At the r2SCAN+rVV10 level, Rh(111)/ZrN(001) shows a work of separation of 3.78 J/m², a work of adhesion (at most twice the metal's surface energy) of 3.78 J/m², a contact angle of 65.4 degrees and a spacing of 2.37 Å. According to DFT-r2SCAN, a self-trapped hole (STH) in tetragonal F1 P1 Sr1 Zn1 (space group P4/nmm, no. 129) (remark: no self-trapped carrier was found) has a trapping energy of 0.00 eV. According to r2SCAN+U, tetragonal Cu1 O6 Sr2 Ta1 (space group I4/m, no. 87) has a density of 7.02 g/cm³ and an energy above competing phases of 26 meV/atom. At the DFT-r2SCAN level, triclinic Bi4 F2 O5 (space group P-1, no. 2) shows a formation energy of -1.55 eV/atom. According to DFT-r2SCAN, monoclinic Ca5 Mg1 S6 (space group C2/m, no. 12) (for T = 300 K) has a lattice thermal conductivity (a) of 8.7 W/(m K), a lattice thermal conductivity (b) of 8.1 W/(m K) and a lattice thermal conductivity (c) of 8.5 W/(m K). According to MACE-MPA-0 (machine-learned potential), monoclinic Ba1 Ca2 S8 Sr1 (space group P2, no. 3) has a shear modulus (Hill average) of 12.66 GPa, a Young's modulus (Hill average) of 34.41 GPa, a highest zone-centre vibration of the computed cell of 466.0 cm⁻¹, an energy of mixing from SrCaS4 and BaCaS4 in the P2/c structure of 4.706 meV/atom, a Poisson's ratio (Hill average) of 0.359 and a longitudinal speed of sound in a polycrystal of 4.384 km/s. According to DFT-r2SCAN, orthorhombic Au5 Mg2 Zn1 (space group Pbam, no. 55) has a mean interband ε2 from 800 to 2500 nm of 37. According to r2SCAN+rVV10, orthorhombic Cl3 Cu1 Rb2 (space group Pnma, no. 62) has a nearest neighbours (Cu–Cl) of 2.32 Å and a nearest neighbours (Rb–Cl) of 3.23 Å. At the r2SCAN+rVV10 level, cubic Ag(100)/tetragonal TaMoN(001) shows a work of separation of 1.49 J/m², a shortest distance across of 2.42 Å and a contact potential of 1.57 eV. At the PET-OMat-S (machine-learned potential) level, neutral V_N (site 3 of 6) in triclinic As1 In7 N6 (space group P1, no. 1) (28-atom cell, μ_i = μ_i(pure element)) shows a formation energy of 0.98 eV. According to DFT-r2SCAN, tetragonal As1 Fe1 Ni6 (space group P4/mmm, no. 123) has a field gradient Vzz (Fe) of 1.05 ×10²¹ V/m², a field gradient's asymmetry (Fe) of 0.00, a field gradient Vzz (As) of 3.29 ×10²¹ V/m², a field gradient's asymmetry (As) of 0.00, a quadrupole coupling size (As) of 24.8 MHz and a highest NQR line (As) of 12.4 MHz. At the DFT-r2SCAN level, orthorhombic Al5 Pd6 Sc1 (space group Cmmm, no. 65) shows an electrons per atom (filled shells, Sc 3d) of 1.7, a band centre from the Fermi level (filled shells, Sc 3d) of -3.13 eV, an electrons per atom (filled shells, Pd 4d) of 9.3, a band centre from the Fermi level (filled shells, Pd 4d) of -4.03 eV, an electrons per atom (filled shells, Al 3p) of 2.2 and a band centre from the Fermi level (filled shells, Al 3p) of -4.02 eV. According to DFT-r2SCAN, triclinic As1 B1 Mg2 Pd6 (space group P-1, no. 2) has an interband ε2 (3 eV) of 11 and an interband ε2 (5 eV) of 5.3. According to DFT-r2SCAN, MgGaAl (space group Pnma) has an electrons per atom (filled shells, Ga 4s) of 1.2, a band centre from the Fermi level (filled shells, Ga 4s) of -6.74 eV, an electrons per atom (filled shells, Ga 4p) of 3.0, a band centre from the Fermi level (filled shells, Ga 4p) of -3.19 eV, an electrons per atom (filled shells, Al 3p) of 2.3 and a band centre from the Fermi level (filled shells, Al 3p) of -4.30 eV. At the HSE12 level, La4BiAs2Te (space group P2/m) shows a volume of 32.1 Å³/atom. At the r2SCAN shifted to the HSE06 gap level, hexagonal N4 Na6 W1 (space group P63mc, no. 186) shows a calculated onset above band gap of 0.32 eV, an onset of direct absorption at 10 per μm of 4.05 eV, a direct absorption at 589 nm of 0.00 per μm and an efficiency of an ideal solar cell 0.5 μm thick by direct absorption of 4.3 %. According to r2SCAN+U, AcCuIrO5 (space group P-1) has a field gradient Vzz (Cu) of -6.81 ×10²¹ V/m², a field gradient's asymmetry (Cu) of 0.57, a quadrupole coupling size (Cu) of 36.2 MHz, a highest NQR line (Cu) of 19.1 MHz, a field gradient Vzz (Ac) of -21.8 ×10²¹ V/m² and a field gradient's asymmetry (Ac) of 0.97. At the DFT-r2SCAN level, orthorhombic Ca1 In1 Sn4 (space group Cmmm, no. 65) shows a volume of 27.3 Å³/atom. At the DFT-r2SCAN level, trigonal S2 Si1 Y3 (space group P-3m1, no. 164) shows an electrons per atom (filled shells, Y 4d) of 2.0, an electrons per atom (filled shells, Si 3p) of 3.2, a band centre from the Fermi level (filled shells, Si 3p) of -1.65 eV, an electrons per atom (filled shells, S 3p) of 4.7 and a band centre from the Fermi level (filled shells, S 3p) of -5.16 eV. At the DFT-r2SCAN level, tetragonal Cs1 Mn2 P2 (space group I4/mmm, no. 139) shows a permittivity at 633 nm (ε1) of 5.1 and a permittivity at 633 nm (ε2) of 12. At the DFT-r2SCAN level, orthorhombic Ga1 Ni2 Sc6 (space group Immm, no. 71) shows a colour CIELAB (L*) of 78, a colour CIELAB (a*) of 0.00, a colour CIELAB (b*) of 5 and a colour CIELAB (C*) of 5. According to DFT-r2SCAN, orthorhombic Ba2 Co1 O4 (space group Pnma, no. 62) has a largest atomic moment of 2.90 μB, a magnetisation of 0.00 T and a lead of parallel spins over the best other order of -19.4 meV per magnetic atom. When Ba2 Co1 O4 (monoclinic, P21/c) is measured, the ordered moment is 2.69 μB (single crystal, for Co, 5 K, single-crystal neutron diffraction). At the r2SCAN+rVV10 level, monoclinic Ni1 Rh1 Sb6 (space group C2/m, no. 12) shows an electrons per atom (filled shells, Sb 5p) of 3.2 and a band centre from the Fermi level (filled shells, Sb 5p) of -3.65 eV. According to r2SCAN+U shifted to the HSE06 gap, RbCo(SO4)2 (space group C2/m) has a refractive index at 589 nm (at 29° from c) of 1.87, a refractive index at 589 nm (at 24° from a) of 1.96 and a refractive index at 589 nm (at 12° from b) of 2.02. According to DFT-r2SCAN, BaAu6Zn (space group R-3m) has an elastic constant (C11) of 135 GPa, an elastic constant (C12) of 76.3 GPa, an elastic constant (C13) of 58.9 GPa, an elastic constant (C33) of 117 GPa, an elastic constant (C44) of 7.8 GPa and an elastic constant (C14) of -1.9 GPa. According to r2SCAN with HSE06 band edges, vanadium substituting for tantalum in Aurivillius-phase SrBi2Ta2O9 (space group Cmc21, no. 36) (remark: further charges may be stable) has a zero phonon line (hole capture at charge -1) of 2.39 eV, a relaxation energy (hole capture at charge -1) of 0.87 eV, a mean phonon energy (hole capture at charge -1) of 80 meV, a lower bound on the Huang Rhys factor (hole capture at charge -1) of 10.9, a classical barrier to nonradiative capture (hole capture at charge -1) of 0.66 eV and an emission peak if radiative (hole capture at charge -1) of 1.52 eV. According to DFT-r2SCAN, monoclinic Cu6 Ge1 Zn3 (space group P21/m, no. 11) has a resistivity times mean free path along worst axis of 12.4 ×10⁻¹⁶ Ω m². According to DFT-r2SCAN, BaRuGaP (space group P4/nmm) has an electrons per atom (filled shells, Ba 5p) of 6.0, a band centre from the Fermi level (filled shells, Ba 5p) of -14.04 eV, an electrons per atom (filled shells, Ru 4d) of 7.6, a band centre from the Fermi level (filled shells, Ru 4d) of -2.85 eV, an electrons per atom (filled shells, Ga 4s) of 1.4 and a band centre from the Fermi level (filled shells, Ga 4s) of -5.61 eV. At the r2SCAN+U level, the (010) surface of Sr2CoRhO5 (space group Cmc21) (ending in half a plane of O over Co) shows a moment within spheres of topmost atoms (O) of 0.41 μB and a moment within spheres of topmost atoms (Co) of 2.63 μB. At the r2SCAN+rVV10 level, orthorhombic At3 Br1 Cd2 (space group Pmm2, no. 25) shows an electron mass (along b) of 0.17 m_e, an electron mass (along a) of 0.20 m_e and an electron mass (along c) of 0.22 m_e. According to r2SCAN + spin-orbit coupling, holes in the valence band of orthorhombic ordered Mg0.75Zn0.25O (space group Pmmm, no. 47) has a Seebeck coefficient at 900 K (doping 1e+18 per cm³) of 795 μV/K, a Seebeck coefficient at 900 K (doping 1e+19 per cm³) of 597 μV/K, a Seebeck coefficient at 900 K (doping 1e+20 per cm³) of 399 μV/K and a Seebeck coefficient at 900 K (doping 1e+21 per cm³) of 210 μV/K. According to DFT-HSE06, triclinic Br8 Ge2 Mn1 Sn1 (space group P-1, no. 2) has a calculated band gap of 2.72 eV.